Computed values

When triclinic CuZnP2O7 (space group P-1, no. 2) (at 300 K) is calculated with r2SCAN, the median mean free path of heat carriers is 28 nm, the median velocity of the phonons responsible for heat conduction is 2.9 km/s and the median τph (heat carriers) is 8.0 ps. When monoclinic GeOSe (space group Cc, no. 9) is calculated with r2SCAN, the average atomic basin volume of germanium from Bader analysis is 12.1 Å³, the average atomic basin volume of oxygen from Bader analysis is 18.5 Å³ and the average atomic basin volume of selenium from Bader analysis is 35.3 Å³. When monoclinic AgMg2InSe4 (space group Cm, no. 8) is calculated with the study of doping limits (r2SCAN, against HSE06's band edges), the n-type pinning energy below the CBM is -0.142 eV and the lowest Fermi level attainable by p-type doping, referenced to the VBM is 0.33 eV. We ran r2SCAN+U on orthorhombic RaNiCm2O5 (space group Immm, no. 71) and found that its average atomic basin volume of radium from Bader analysis is 26.2 Å³, its average atomic basin volume of nickel from Bader analysis is 8.8 Å³, its ⟨V_Bader⟩(Cm) is 17.0 Å³ and its average atomic basin volume of oxygen from Bader analysis is 13.0 Å³. We ran r2SCAN+U on monoclinic KFeGaF6 (space group C2/c, no. 15) and found that its local magnetic moment on Fe is 3.50 μ_B. When triclinic USe2O7 (space group P-1, no. 2) is calculated with r2SCAN + SOC, the valence-band spin splitting Δv is 0.00 meV, the spin-splitting parameter α of the valence band is 0.00 eV Å, the spin-splitting energy ΔE (CB) is 0.00 meV and the spin-splitting coefficient α for conduction electrons is 0.00 eV Å. When orthorhombic CeRhAl (space group Pnma, no. 62) is calculated with r2SCAN (remark: metallic, and in good metals electrons carry most of the heat), the K/μ is 2.92, the longitudinal wave velocity is 4.26 km/s, the S-wave velocity VS is 2.07 km/s, the average acoustic velocity is 2.32 km/s, the Debye temperature is 256 K and the amorphous limit of the lattice thermal conductivity is 0.64 W m⁻¹ K⁻¹. When tetragonal KNaLaNbO5 (space group P4/nmm, no. 129) is calculated with MS0, the calculated minimum direct energy gap is 4.227 eV. When a germanium vacancy defect (Vac(Ge)) in tetragonal Mg2SnGeP4 (space group I-4, no. 82) (in the growth that favours it most) is calculated with r2SCAN with HSE06 band edges, the formation energy at the VBM for charge state -3 is 8.18 eV and the formation energy at the VBM for charge state -4 is 10.98 eV. When Cr2GeC MAX phase is calculated with PBE0, the a-axis lattice constant is 3.022 Å and the c-axis length is 12.445 Å. In experiments on Cr2GeC (P63/mmc), a = 2.954, c = 12.107 Å (295 K, powder XRD). When the hexagonal RbAu5(11-21) surface (space group P6/mmm, no. 191) (terminated by a half-occupied layer of Au over RbAu4) is calculated with r2SCAN, the shift of the outer Au atoms toward the vacuum, relative to the slab midplane is -0.49 Å. When triclinic AsF4 (space group P1, no. 1) (at 6 GPa) is calculated with HSE06+D3(BJ), the minimum optical phonon frequency ω_min at the Γ point (imaginary modes negative) is 48.11 cm^-1.